DFT results

According to hybrid DFT (HSE06), tetragonal Ba$_{2}$Sr$_{2}$As$_{2}$O [No. 139] has an ε$_{∞}$ of 6.91, a refractive index of 2.63, a birefringence of 0.152, a reflectance in the transparent region below the gap of 0.201 and an electronic dipole polarizability of 32.5 Å³ per formula unit.
According to hybrid DFT (HSE06), the complex formed by a C-for-N substitution and a C-for-N substitution in orthorhombic Si$_{2}$N$_{2}$O [No. 36] has an association energy (isolated defects minus complex) for (C$_{\mathrm{N}}$–C$_{\mathrm{N}}$)$^{••}$ from C$_{\mathrm{N}}^{•}$ + C$_{\mathrm{N}}^{•}$ of 0.94 eV, an association energy (isolated defects minus complex) for (C$_{\mathrm{N}}$–C$_{\mathrm{N}}$)$^{×}$ from C$_{\mathrm{N}}^{×}$ + C$_{\mathrm{N}}^{×}$ of -0.02 eV, an association energy (isolated defects minus complex) for (C$_{\mathrm{N}}$–C$_{\mathrm{N}}$)′ from C$_{\mathrm{N}}$′ + C$_{\mathrm{N}}^{×}$ of 0.18 eV and an association energy (isolated defects minus complex) for (C$_{\mathrm{N}}$–C$_{\mathrm{N}}$)′′ from C$_{\mathrm{N}}$′ + C$_{\mathrm{N}}$′ of -0.83 eV.
At the hybrid DFT (HSE06) level, orthorhombic Cs$_{2}$PdPo$_{2}$ [No. 71] shows a computed E$_{gap}$ of 0.81 eV.
At the r²SCAN+rVV10 level, tetragonal SrCuBi$_{2}$ [No. 139] shows a ħω_p (intraband, unscreened) of 5.06 eV, a minimum unscreened ħω_p over polarizations of 2.37 eV, a lowest plasmon frequency of 13.01 eV, a −Re(ε)/Im(ε) at a wavelength of 633 nm of 0.27, a solar energy absorption of an opaque layer of 41 % and a daylight transmittance of a 10 nm film of 61 %.
According to r²SCAN+rVV10, orthorhombic Ba$_{2}$MgSnS$_{5}$ [No. 36] (at a temperature of 300 K) has a 50% quantile of the κ$_{L}$-weighted phonon frequency distribution for a 100 nm grain size of 51 cm⁻¹ and a 90% quantile of the κ$_{L}$-weighted phonon frequency distribution for a 100 nm grain size of 165 cm⁻¹.
At the r²SCAN+rVV10 level, orthorhombic SnAs$_{2}$Te$_{4}$ [No. 63] shows an Im ε$_{inter}$ at ħω = 0.5 eV of 37, an Im ε$_{inter}$ at ħω = 0.75 eV of 63, an Im ε$_{inter}$ at ħω = 1 eV of 57, an Im ε$_{inter}$ at ħω = 1.25 eV of 66, an Im ε$_{inter}$ at ħω = 1.5 eV of 55 and an Im ε$_{inter}$ at ħω = 2 eV of 39.
According to DFT (r2SCAN), CrThSe3 [Pnma] has a net magnetic moment μ of 0.80 μB/atom.
At the DFT (r2SCAN) level, RbMgSb [P4/nmm] shows a computed E$_{gap}$ of 1.51 eV.
According to DFT (r2SCAN), hexagonal Nd$_{4}$NiSi$_{3}$O$_{13}$ [No. 173] has a formation energy of -3.24 eV/atom.
At the the study of a defect in DD-RSH-CAM (with r²SCAN's lattice and size correction) level, interstitial H in Li3Cd2NbO6 [Fddd] shows a DD-RSH-CAM donor ionization energy of interstitial hydrogen (level below E$_{C}$) of 1.39 eV, an acceptor charge transition level (CTL) of the defect above E$_{V}$ in DD-RSH-CAM of 4.27 eV, a DD-RSH-CAM energy separation between the deepest defect level and the nearer of the VBM and CBM of 1.39 eV and an E$_{f}$(H_i⁺) at the VBM (DD-RSH-CAM, relative to H$_{2}$ gas) of -2.81 eV.
At the DFT (r2SCAN) level, orthorhombic Zr$_{5}$Co$_{6}$Zn [No. 71] shows a maximum ρλ over the transport axes of 26.3 ×10⁻¹⁶ Ω m² and a transport spin polarisation of 42 %.
At the r²SCAN+rVV10 level, orthorhombic La$_{4}$SbAs$_{2}$S [No. 74] shows an Im ε$_{inter}$ at ħω = 3 eV of 7.7 and an Im ε$_{inter}$ at ħω = 5 eV of 7.6.
According to r²SCAN with HSE06 band edges, N on Te's site in CuAlTeS [Cc] has a trap level E$_{t}$ − E$_{v}$ (0/-) of 0.07 eV and a trap depth E$_{c}$ − E$_{t}$ (0/-) of 2.41 eV.
According to optB88-vdW, tetragonal Sn$_{4}$CdS$_{3}$Se$_{2}$ [No. 107] has a DOS within ~0.2 eV of E$_{F}$ of 0.039 states/eV per atom.
According to r²SCAN with HSE06 band edges, N on S's site in AgCuHgGeS4 [I-4] (in the growth that favours it most) has an E$_{form}$ (E$_{F}$ at midgap) of 3.14 eV.
At the r²SCAN+U level, Ca2CuPo4O10Cl2 [P-1] shows an energy above the ground-state hull of 0.0 meV/atom, a mass density of 6.07 g/cc and an E$_{form}$ (SOC) of -1.528 eV/atom.
At the hybrid DFT (HSE06) level, rhombohedral MnSiF$_{6}$ [No. 148] shows a formation energy of -3.20 eV/atom.
At the r²SCAN+U shifted to the HSE06 gap level, trigonal Sr$_{3}$Mn$_{2}$NbO$_{9}$ [No. 164] shows a static refractive index n(0) of 2.54, an ε$_{∞}$ of 6.47, a RI at 589 nm of 3.16, a Δn(λ → ∞) of 0.636, an optical birefringence at 589 nm of 1.521 and a direct absorption onset at α = 1 μm⁻¹ of 1.87 eV.
According to hybrid DFT (HSE06), orthorhombic Ca$_{2}$LaPt$_{2}$PdCd$_{3}$ [No. 38] has a DOS within ~0.2 eV of E$_{F}$ of 0.414 states/eV per atom.
At the hybrid DFT (HSE06) level, interstitial Cd in wurtzite CdS [P63mc] (remark: further charges may be stable) shows a no-phonon line energy for hole trapping by the defect in charge state +1 of 1.90 eV, a Franck–Condon relaxation energy on hole trapping by the +1 charge state of 0.56 eV, a ⟨ħω⟩ (h⁺ capture, initial q = +1) of 26 meV, a lower bound to the Huang-Rhys S factor for hole capture at a centre in charge state +1 of 21.7, a classical activation energy for non-radiative capture of a hole by the defect with charge +1 of 0.82 eV and a peak photon energy emitted if hole capture by the +1 charge state is radiative of 1.35 eV.
At the HSE06 with spin–orbit coupling level, holes in SrPO3F [P21/c] (remark: The holes are so heavy that they may hop rather than move in bands, which the calculation assumes) shows a thermopower at room temperature for a doping level of 1e+18 cm⁻³ of 765 μV K⁻¹, a thermopower at room temperature for a doping level of 1e+19 cm⁻³ of 567 μV K⁻¹, a thermopower at room temperature for a doping level of 1e+20 cm⁻³ of 369 μV K⁻¹ and a thermopower at room temperature for a doping level of 1e+21 cm⁻³ of 175 μV K⁻¹.
According to DFT (r2SCAN), stannite CuZn$_{2}$InS$_{4}$ has a maximum phonon frequency of 352 cm⁻¹, a highest zone-center longitudinal optical phonon frequency of 352 cm⁻¹, an average phonon frequency of 202 cm⁻¹, a Debye temperature from the first moment of the phonon density of states of 388 K, a width of the widest forbidden frequency range between phonon bands of 79 cm⁻¹ and an E$_{ZPE}$ of 37.6 meV/atom. Measurements on CuZn2InS4 (sphalerite, cation-disordered, F-43m) find a Debye temperature of 296 K (ceramic, calorimetric, heat capacity).
According to DFT (r2SCAN), a neutral Al vacancy in ScAgCuAl [F-43m] (32-atom cell) has a DOS within ~0.4 eV of E$_{F}$ of 0.399 states/eV per atom.
At the DFT (r2SCAN) level, cubic HfCo$_{4}$Ni [No. 216] shows a smallest cobalt–cobalt separation d$_{min}$ of 2.35 Å, a minimum cobalt–nickel bond distance d$_{min}$ of 2.77 Å and a minimum hafnium–cobalt bond distance d$_{min}$ of 2.77 Å.